Simulation summary

We ran MACE-MPA-0 (machine-learned potential) on AgInGeSe₄ [I4̄] (uniaxial [001] strain of +1.5%) and found that its cell volume per atom is 27.7 Å3/atom. We ran r2SCAN meta-GGA on ZrAg2Zn [P4mm] and found that its bare conduction-electron plasma energy Ep is 4.74 eV, its lowest of the three principal unscreened plasma energies is 3.78 eV, its lowest bulk plasmon energy is 11.95 eV, its −Re(ε)/Im(ε) at a wavelength of 633 nm is 0.57, its solar absorptance of an opaque sample is 37 % and its visible transmittance T_vis at a film thickness of 10 nm is 33 %. When the strontium mercury fluoride SrHg₂F₈ [I4̄] is calculated with r2SCAN meta-GGA, the mass density is 6.52 g/cm3, the formation energy ΔEcp relative to the most competing phases is 24 meV atom⁻¹ and the cohesive energy Ec is 2.94 eV/atom. We ran r²SCAN+rVV10 on the strontium calcium nitride SrCa₃N [P2₁/c] and found that its E_above_hull is 75 meV atom⁻¹, its cohesive energy Ec is 3.16 eV/atom and its mass density is 2.31 g/cm3. When the lanthanum manganese nitride La₂MnN₃ [Immm] is calculated with r2SCAN meta-GGA, the square root of the per-axis mean-square displacement (MSD) of La at 0 K is 0.032 Å, the square root of the per-axis mean-square displacement (MSD) of Mn at 0 K is 0.039 Å and the square root of the per-axis mean-square displacement (MSD) of N at 0 K is 0.060 Å. We ran r²SCAN+rVV10 on the calcium lead oxide CaPbO₂ [Pmmn] and found that its formation energy per atom is -2.07 eV/atom. We ran DFT (PBEsol) on Sc₂InSe₄Cl [C2/m] (remark: doubtful: the gap is so narrow that the bands may be inverted) and found that its hole effective mass (harmonic mean over directions) is 0.464 mₑ. When the gallium aluminum chloride GaAlCl₄ [Pnna] is calculated with r²SCAN+rVV10, the average electron effective mass is 1.30 mₑ. We ran r²SCAN+D3(BJ) on orthorhombic SiSe2 [Ibam] (at 1 GPa) and found that its cell parameter a is 5.793 Å, its cell length c is 5.797 Å, its mass density is 3.932 g/cm3, its average nearest-neighbor distance is 2.276 Å, its shortest Si–neighbor distance in the first coordination shell is 2.276 Å and its distance from Si to its farthest first-shell neighbor is 2.276 Å. As measured, SiSe2 (Ibam) has a = 5.998 Å (structure determination, on the paper's own axes). As measured, SiSe2 (Ibam) at ambient pressure has a density of 3.65 g/cm³. When CaB₅O₇F₃ [Cmc2₁] is calculated with r2SCAN meta-GGA, the mass density is 2.65 g/cm3, the formation energy ΔEcp relative to the most competing phases is -21 meV atom⁻¹ and the cohesive energy Ec is 6.42 eV/atom. When Y incorporated on the Ge sublattice complexed with Al incorporated on the Ge sublattice in α-quartz GeO₂ [P3₁21] is calculated with HSE06 hybrid DFT (remark: Al_Ge–Y_Ge can rearrange into a lower defect; shallow levels aren't counted), the lowest charge at which the defect is stable is -2 e. We ran r²SCAN+rVV10 on MnO₂(100) (P4₂/mnm) deposited on MgAl₂C₂(0001) (P3̄m1) and found that its ideal work of separation (W_sep) is 2.53 J m-2 and its shortest interatomic distance across the interface is 1.77 Å. When hole carriers in indium selenide InSe [I4/mmm] is calculated with r²SCAN + spin-orbit coupling (remark: The undoped crystal's own electrons and holes change the coefficient by 10 μV/K or more up to 10²⁰ per cm³ at 300 K, up to 10²⁰ at 600 K and up to 10²⁰ at 900 K, and the second set's often at heavier doping and lower temperature too. Those values, of which some even have their sign reversed, hang on the overlap, and on giving electrons and holes the same relaxation time. r2SCAN can close a real gap. HSE06 gives these bands a gap of 0.13 eV), the Seebeck coefficient S at T = 600 K and doping concentration 1e+18 cm⁻³ is -19 uV/K, the Seebeck coefficient S at T = 600 K and doping concentration 1e+19 cm⁻³ is -12 uV/K, the Seebeck coefficient S at T = 600 K and doping concentration 1e+20 cm⁻³ is 54 uV/K and the Seebeck coefficient S at T = 600 K and doping concentration 1e+21 cm⁻³ is 74 uV/K. When the rubidium manganese phosphide RbMnP [P4/nmm] (at T = 600 K) is calculated with r²SCAN+rVV10, the median speed of heat-carrying phonons along the lowest-κ direction is 0.95 km s⁻¹ and the median relaxation time τ of the heat carriers in the most thermally resistive direction is 14 ps. When Cd4Sb3As [P21] (temperature: 600, bands: hse06, carriers: electrons, doping: 19) is calculated with perturbation theory (r²SCAN), the electronic contribution to the dielectric constant as entered in AMSET is 20.2. We ran r²SCAN+rVV10 shifted to the HSE06 gap on CdICl2 [P-1] and found that its computed E_onset − Eg is 0.01 eV, its optical absorption edge at 10 μm⁻¹ (direct transitions only) is 2.84 eV, its direct-transition absorption coefficient α(589 nm) is 2.8 per μm and its theoretical maximum power conversion efficiency of a 0.5 μm thick solar cell from direct absorption is 30.6 %.